Computed values

platinum disulfide [R-3m, no. 166], phosphorus replacing sulfur (P(S)), at the defect's most favorable μ limit | r²SCAN+rVV10 with HSE06 band edges | formation energy with Fermi level in mid gap: 1.45 eV
Ni3Sc2Ti [Immm, no. 71] | r2SCAN | field gradient Vzz (Sc): 1.32 ×10²¹ V/m² | field gradient's asymmetry (Sc): 0.61 | quadrupole coupling size (Sc): 7.05 MHz | highest NQR line (Sc): 1.45 MHz | field gradient Vzz (Ti): -2.35 ×10²¹ V/m² | field gradient's asymmetry (Ti): 0.52
BeGeSb2 [I-42d, no. 122] | r²SCAN + SOC (remark: The undoped crystal's own electrons and holes change the coefficient by 10 μV/K or more up to 10¹⁹ per cm³ at 300 K, up to 10¹⁹ at 600 K and up to 10²⁰ at 900 K, and the second set's often at heavier doping and lower temperature too. Those values hang on the gap, and on giving electrons and holes the same relaxation time. r2SCAN usually makes a gap too narrow. HSE06 gives these bands a gap of 0.36 eV) | undoped Seebeck coefficient with scattering by density of states (300 K): 42 μV/K | undoped Seebeck coefficient with scattering by density of states (600 K): 35 μV/K | undoped Seebeck coefficient with scattering by density of states (900 K): 34 μV/K
LiCuVO4 [Imma] | r²SCAN+U | volume: 10 Å³/atom [experiment: volume = 10.26 Å³/atom (diffraction)]
Al2Cu4ScTi [I4_1/amd, no. 141] | r2SCAN | field gradient Vzz (Sc): 0.18 ×10²¹ V/m² | field gradient's asymmetry (Sc): 0.00 | quadrupole coupling size (Sc): 0.956 MHz | highest NQR line (Sc): 0.205 MHz | field gradient Vzz (Ti): -0.18 ×10²¹ V/m² | field gradient's asymmetry (Ti): 0.00
LaRh2In [P4/mmm] | r2SCAN | resistivity times mean free path along worst axis: 32.1 ×10⁻¹⁶ Ω m²
CuScSe2 [P2_1/c, no. 14] | r2SCAN | formation energy: -1.3 eV/atom
grossite calcium dialuminate, electrons as charge carriers | HSE06 + SOC | Seebeck coefficient at 900 K (doping 1e+18 per cm³): -535 μV/K | Seebeck coefficient at 900 K (doping 1e+19 per cm³): -338 μV/K | Seebeck coefficient at 900 K (doping 1e+20 per cm³): -156 μV/K
Al8Mn4Y [I4/mmm, no. 139], double counting: fixed, kelvin: 600 | r²SCAN+DMFT at 600 K with a fixed double counting, paramagnetic | paramagnet's gap by DMFT: 0.0 eV | largest instantaneous local moment along one axis by DMFT: 2.21 μB
Ga2AlAs3 [P3m1] | DSH | calculated band gap: 1.7 eV
CdMg4S5 [I-4m2, no. 119], native sulfur interstitial (S(i)) | r²SCAN with HSE06 band edges | emission width at 300 K (electron capture at charge +1): 0.40 eV
NiPd6Zn5 [Cmmm, no. 65] | r2SCAN | density: 10.3 g/cm³
Al4Au2Sr3 [C2/m, no. 12] | r2SCAN | resistivity times mean free path along worst axis: 46.6 ×10⁻¹⁶ Ω m²
BaCaSnZn [F-43m, no. 216] | HSE06 | calculated band gap: 0.3 eV
AlIrMgTi [F-43m, no. 216], carbon replacing aluminum (C(Al)), at the defect's most favorable μ limit | r²SCAN with HSE06 band edges (remark: further charges may be stable) | formation energy with Fermi level in mid gap: 2.78 eV
WN(10-10) (P-6m2) contact on CaB2O4(001) (Pbcn) | r²SCAN+rVV10 with HSE06 band edges (remark: this method failed a lab check: a barrier's change between two metals on one substrate) | electron barrier: 3.73 eV | hole barrier: 3.49 eV
Pd5Se2Te8 [Cm, no. 8] | r²SCAN+rVV10 | calculated band gap with spin-orbit coupling: 0.00 eV
Pd3B–AlGaAs2(110) interface | r2SCAN | interface energy: 0.39 J/m²
GaO6RuSr2 [C2/m, no. 12] | r2SCAN | hole mass (at 5° from the normal to the bc plane): 1.7 m_e | hole mass (along b): 3.2 m_e | hole mass (at 5° from c): 3.3 m_e
Fe3(PO4)(OH)6·6H2O [P1, no. 1] | r²SCAN+U+rVV10 | density: 2.56 g/cm³ | energy above competing phases: 42 meV/atom
BMoNdO6 [P2_1/c, no. 14] | HSE06 (remark: 4f levels left out) | calculated least direct gap: 5.30 eV
MgHfNi4 [F-43m], -1.2% biaxial strain in the (001) plane | OFR2 | density of states within about 0.2 eV of the Fermi level: 0.678 states/eV per atom | energy relative to the unstrained cell: 2.999 meV/atom | mean in-plane stress, positive in tension: -3.128 GPa
CrNaO8W2 [P2/c, no. 13] | r²SCAN+U | elastic constant (C11): 139 GPa | elastic constant (C12): 65.2 GPa | elastic constant (C13): 68.5 GPa | elastic constant (C22): 173 GPa | elastic constant (C23): 71.3 GPa | elastic constant (C33): 257 GPa
AgHgSe [C2/m] | r²SCAN+rVV10 shifted to the HSE06 gap | refractive index at 589 nm (along b): 3.26 | refractive index at 589 nm (at 47° from c): 3.37 | refractive index at 589 nm (at 34° from a): 5.73